Benchmark for Ni2TiSn (Fm-3m)

Lattice constant a
- measured: 6.095 Å (full-Heusler cubic, powder)
- measured: 6.09 Å
- calculated, GGA-PBEsol: 6.039 Å
- calculated, vdW-DF-cx: 6.05 Å
- calculated, r2SCAN+rVV10: 6.047 Å
- calculated, r2SCAN+D4: 6.05 Å
- calculated, revPBE+D3: 6.014 Å
- calculated, DFT-LDA: 5.977 Å
- calculated, rVV10: 6.152 Å
- calculated, GGA-PBE: 6.124 Å
- calculated, r2SCAN meta-GGA: 6.067 Å
- calculated, PBE0: 6.053 Å
- calculated, HSEsol: 5.999 Å
- calculated, rev-vdW-DF2: 6.083 Å
- calculated, HSE06 hybrid DFT: 6.056 Å
- calculated, B3LYP: 6.134 Å

Volume
- measured: 14.11 Å³/atom (diffraction)
- calculated, AM05: 13.72 Å³/atom
- calculated, HSEsol: 13.5 Å³/atom
- calculated, r2SCAN meta-GGA: 13.95 Å³/atom
- calculated, rev-vdW-DF2: 14.07 Å³/atom
- calculated, DFT-LDA: 13.31 Å³/atom
- calculated, vdW-DF-cx: 13.84 Å³/atom
- calculated, HSE06+D3: 13.23 Å³/atom
- calculated, PBE0: 13.86 Å³/atom
- calculated, MACE-MPA-0 (a learned potential that was trained on PBE), at its own relaxed structure and not DFT's: 14.27 Å³/atom
- calculated, GGA-PBE: 14.36 Å³/atom
- calculated, PBE+D3: 13.82 Å³/atom
- calculated, r2SCAN+rVV10: 13.82 Å³/atom
- calculated, GGA-PBEsol: 13.76 Å³/atom
- calculated, HSE06 hybrid DFT: 13.88 Å³/atom

Formation energy
- measured: -187 kJ/mol, or -0.485 eV/atom (formation enthalpy, 298 K, direct reaction calorimetry)
- calculated, revPBE+D3: -0.512 eV/atom
- calculated, r2SCAN meta-GGA: -0.428 eV/atom
- calculated, LAK: -0.281 eV/atom
- calculated, GGA-PBE: -0.43 eV/atom
- calculated, GGA-PBEsol: -0.478 eV/atom
- calculated, OFR2: -0.45 eV/atom
- calculated, vdW-DF2: -0.273 eV/atom
- calculated, optB86b-vdW: -0.459 eV/atom
- calculated, AM05: -0.49 eV/atom
- calculated, DFT-LDA: -0.511 eV/atom
- calculated, MACE-MPA-0 (a learned potential that was trained on PBE), at its own relaxed structure and not DFT's: -0.429 eV/atom
- calculated, BEEF-vdW, with its ensemble's spread: -0.42 eV/atom
- calculated, HSE06+D3: -0.623 eV/atom
- calculated, HSE06 hybrid DFT: -0.516 eV/atom

Density
- measured: 8.35 g/cm³ (AlCu2Mn type, powder, X-ray density)
- calculated, r2SCAN meta-GGA: 8.45 g/cm³
- calculated, GGA-PBE: 8.21 g/cm³
- calculated, GGA-PBEsol: 8.561 g/cm³
- calculated, r2SCAN+rVV10: 8.53 g/cm³

Band gap
- measured: 0 eV (Heusler, a metal, no gap)
- calculated, PBEsol+DMFT: 0.00 eV
- calculated, WC: 0.00 eV
- calculated, HSE12s+SOC: 0.00 eV
- calculated, rMS-RPBEl: 0.00 eV
- calculated, N12: 0.00 eV
- calculated, r2SCAN+rVV10: 0.00 eV
- calculated, optB88-vdW: 0.00 eV
- calculated, GGA-PBEsol: 0.00 eV
- calculated, r2SCAN meta-GGA: 0.00 eV
- calculated, GGA-PBE: 0.00 eV
- calculated, PBEsol+SOC: 0.00 eV
- calculated, LDA (VWN)+SOC: 0.00 eV
- calculated, HSE06 hybrid DFT: 0.00 eV
- calculated, DFT-LDA: 0.00 eV

Debye temperature
- measured: 290 K (calorimetric, low-temperature specific heat)
- calculated, r2SCAN meta-GGA: 326 K